First-principles data

| compound | space group | system | method | remark | result | experiment |
|---|---|---|---|---|---|---|
| ordered In0.5Al0.5P0.25Sb0.75 | #115 | - | PET-OMAD-S (machine-learned potential) | - | lowest zone-centre optic mode frequency (negative when imaginary) 46.81 1/cm; mean coefficient of linear thermal expansion at room temperature 4.362 ppm/°C; average Grüneisen parameter at room temperature 0.498; C_p(300 K) 46.38 J/(mol K); S at 298.15 K 71.54 J/(mol K) | - |
| NbAg3 | P4/nmm | - | PBEsol+DMFT | - | linear specific heat coefficient γ 5.424 mJ/(mol K²) | - |
| LiLaNi | #63 | - | PBEsol+DMFT at 600 K with a fixed double counting | - | proportion of states on the magnetic ions at the poorer edge of the DMFT band gap, defined as 0 if the gap is absent or set by a broad band 0.00 %; electronic heat capacity coefficient by DMFT 6.63 mJ/(mol K²) | - |
| YbCuAl2 | #166 | - | DFT (r2SCAN) | - | vibrational entropy S_vib at T = 50 K 14.4 J/(mol K); vibrational entropy S_vib at T = 100 K 45.2 J/(mol K); vibrational entropy S_vib at T = 200 K 96.0 J/(mol K); vibrational entropy S_vib at T = 298 K 131.6 J/(mol K); vibrational entropy S_vib at T = 600 K 198.4 J/(mol K); vibrational entropy S_vib at T = 1000 K 248.8 J/(mol K) | - |
| NiPt2O6 | #162 | - | r²SCAN+U | - | hull distance 77 meV per atom; total density of states (TDOS) at E_F 0.32 per eV per atom; Sommerfeld parameter γ from the bare DOS at E_F 6.84 mJ/(mol K²); density 9.40 g/cc; DFT+SOC formation energy -0.707 eV atom⁻¹ | - |
| Th3B2N3 | Cmmm | - | DFT (r2SCAN) | - | hull distance 21 meV per atom; E_coh per atom 6.99 eV atom⁻¹; total density of states (TDOS) at E_F 0.32 per eV per atom; Sommerfeld parameter γ from the bare DOS at E_F 6.08 mJ/(mol K²); density 10.88 g/cc; DFT+SOC formation energy -1.413 eV atom⁻¹ | - |
| Ti3MoGa2 | #65 | - | PBEsol+DMFT | - | linear specific heat coefficient γ 5.250 mJ/(mol K²) | - |
| Au2Al | - | - | DFT (r2SCAN) | - | excess volume relative to the pure elements -3.06 %; ΔH_f -92.04 kJ/mol; E_hull (compound itself excluded from the hull) -3.09 kJ/mol | - |
| (010) CoCrP2 surface | #26 | 11.5 Å thick film | PBEsol+DMFT | - | linear specific heat coefficient γ 19.744 mJ/(mol K²) | - |
| TaMoSe4 | #187 | - | r²SCAN+rVV10 | - | hull distance 18 meV per atom; E_coh per atom 5.02 eV atom⁻¹; total density of states (TDOS) at E_F 0.25 per eV per atom; Sommerfeld parameter γ from the bare DOS at E_F 3.48 mJ/(mol K²); density 7.63 g/cc; DFT+SOC formation energy -0.831 eV atom⁻¹ | - |
| Ti2AgAl3 | #10 | - | PBEsol+DMFT | - | linear specific heat coefficient γ 8.508 mJ/(mol K²) | - |
| CaBe2N2 | #140 | - | DFT (PBEsol) | - | lowest zone-centre optic mode frequency (negative when imaginary) 136.5 1/cm; mean coefficient of linear thermal expansion at room temperature 10.52 ppm/°C; CTE perpendicular to c at room temperature 1.895 ppm/°C; linear thermal expansion coefficient parallel to the c axis at room temperature 27.78 ppm/°C; average Grüneisen parameter at room temperature 1.209; C_p(300 K) 78.25 J/(mol K) | - |
| Nb5Si2As | I4/mcm | - | DFT (r2SCAN) | - | hull distance 3 meV per atom; E_coh per atom 6.26 eV atom⁻¹; total density of states (TDOS) at E_F 0.50 per eV per atom; Sommerfeld parameter γ from the bare DOS at E_F 9.44 mJ/(mol K²); density 7.62 g/cc | - |
| YRhPtPd | #47 | - | PBEsol+DMFT | - | linear specific heat coefficient γ 13.160 mJ/(mol K²) | - |
| wurtzite GaP | P63mc | - | DFT (r2SCAN) | - | V(300 K) 20.40 Å³/atom; theoretical density at a temperature of 300 K 4.10 g/cc; B_static 87 GPa; bulk modulus K at T = 0 K 86 GPa; bulk modulus K at room temperature 85 GPa; isobaric heat capacity at room temperature 43.6 J/(mol K) | GaP (F-43m): volume = 20.24 Å³/atom (diffraction), heat capacity = 43.8 J/(mol K) (298 K); GaP (cubic -43m, F-43m): density = 4130 kg/m³; GaP (zincblende, F-43m): bulk modulus = 91 GPa |
| ZrCo2Sb2 | #164 | P = 3 GPa | PBEsol+DMFT | - | linear specific heat coefficient γ 11.705 mJ/(mol K²) | - |
| Fr2CuAmCl6 | #225 | - | r²SCAN+rVV10 | - | total density of states (TDOS) at E_F 0.40 per eV per atom; Sommerfeld parameter γ from the bare DOS at E_F 9.4 mJ/(mol K²); density 5.57 g/cc; DFT+SOC formation energy -2.046 eV atom⁻¹; electronic density of states N(E_F) with SO coupling 0.37 per eV per atom | - |
| Co3Sb4O6F6 | #146 | - | r²SCAN+U | - | vibrational entropy S_vib at T = 50 K 49 J/(mol K); vibrational entropy S_vib at T = 100 K 154 J/(mol K); vibrational entropy S_vib at T = 200 K 346 J/(mol K); vibrational entropy S_vib at T = 298 K 494 J/(mol K); vibrational entropy S_vib at T = 600 K 794 J/(mol K); vibrational entropy S_vib at T = 1000 K 1028 J/(mol K) | - |
| Mn2Ni3Ir3 | #47 | - | DFT (r2SCAN) | - | hull distance 65 meV per atom; E_coh per atom 5.40 eV atom⁻¹; total density of states (TDOS) at E_F 0.86 per eV per atom; Sommerfeld parameter γ from the bare DOS at E_F 16.24 mJ/(mol K²); density 14.26 g/cc; DFT+SOC formation energy -0.184 eV atom⁻¹ | - |
| TiTaMo2 | #123 | - | DFT (r2SCAN) | - | hull distance 63 meV per atom; E_coh per atom 6.07 eV atom⁻¹; total density of states (TDOS) at E_F 1.38 per eV per atom; Sommerfeld parameter γ from the bare DOS at E_F 13.00 mJ/(mol K²); density 10.78 g/cc; DFT+SOC formation energy -0.100 eV atom⁻¹ | - |
| Sr3MgPtO6 | #167 | - | DFT (r2SCAN) | - | C_v(50 K) 36 J/(mol K); C_v(100 K) 103 J/(mol K); C_v(200 K) 186 J/(mol K); C_v(298 K) 224 J/(mol K); C_v(600 K) 260 J/(mol K); C_v(1000 K) 268 J/(mol K) | - |
| (110) Co3Pt5 surface | #123 | 3.8 Å thick film | PBEsol+DMFT | - | linear specific heat coefficient γ 273.92 mJ/(mol K²) | - |
| Fe3Ga with Pt on 7 of 15 Fe sites | - | - | DFT (r2SCAN) | it fails the test of stability | excess volume relative to the pure elements -7.17 %; ΔH_f -0.3442 eV/atom; E_hull (compound itself excluded from the hull) 0.0619 eV/atom | - |
| BaCuZnSn2 | #119 | - | DFT (r2SCAN) | - | hull distance 60 meV per atom; E_coh per atom 3.19 eV atom⁻¹; total density of states (TDOS) at E_F 0.33 per eV per atom; Sommerfeld parameter γ from the bare DOS at E_F 3.95 mJ/(mol K²); density 6.75 g/cc; DFT+SOC formation energy -0.402 eV atom⁻¹ | - |